SrMg2Si2O7 [#44] by AK13 -> direction-averaged optical dielectric constant 2.806, static refractive index n(0) averaged over directions 1.675
zircon-type YPO4 by DFT-HSE06 -> volume per atom 12.0 A^3/atom [experiment: volume = 11.87 Å³/atom (diffraction)]
Li2TeCl6 [P-31m], P-31m order with 33% unlike pairs by DFT-r2SCAN (remark: doubtful: it includes the strain energy of another functional's geometry) -> enthalpy of formation -0.91 eV atom⁻¹
monoclinic HfO2 [P21/c], Si on Hf's site next to Sr on Hf's site by DFT-HSE06 (remark: the host may rearrange around Si_Hf–Sr_Hf(+1); a lower state of Si_Hf–Sr_Hf(+1) may be missing) -> net spin moment at charge +1 1 Bohr magnetons
LiHgI3 [#36] by r2SCAN+rVV10 -> minimum Hg–I interatomic distance 2.72 angstrom, minimum Li–I interatomic distance 2.92 angstrom
rocksalt SrS [#225], Cr dopant on a Sr site by r2SCAN+rVV10 with HSE06 band edges -> spectral width of the emission at T = 300 K (e⁻ capture, initial q = +1) 0.54 eV
anatase (TiO2), F dopant on an O site neighboring an Y dopant on a Ti site by DFT-r2SCAN -> lowest energy found at a separation of 3.87 Å relative to the nearest-neighbor pair (charge state 0) 0.46 eV, lowest energy found at a separation of 4.24 Å relative to the nearest-neighbor pair (charge state 0) 0.44 eV, lowest energy found at a separation of 4.27 Å relative to the nearest-neighbor pair (charge state 0) 0.13 eV
Sc2AsS [#166] by DFT-HSE06 -> density of states within about 0.4 eV of the Fermi energy 0.307 states/eV per atom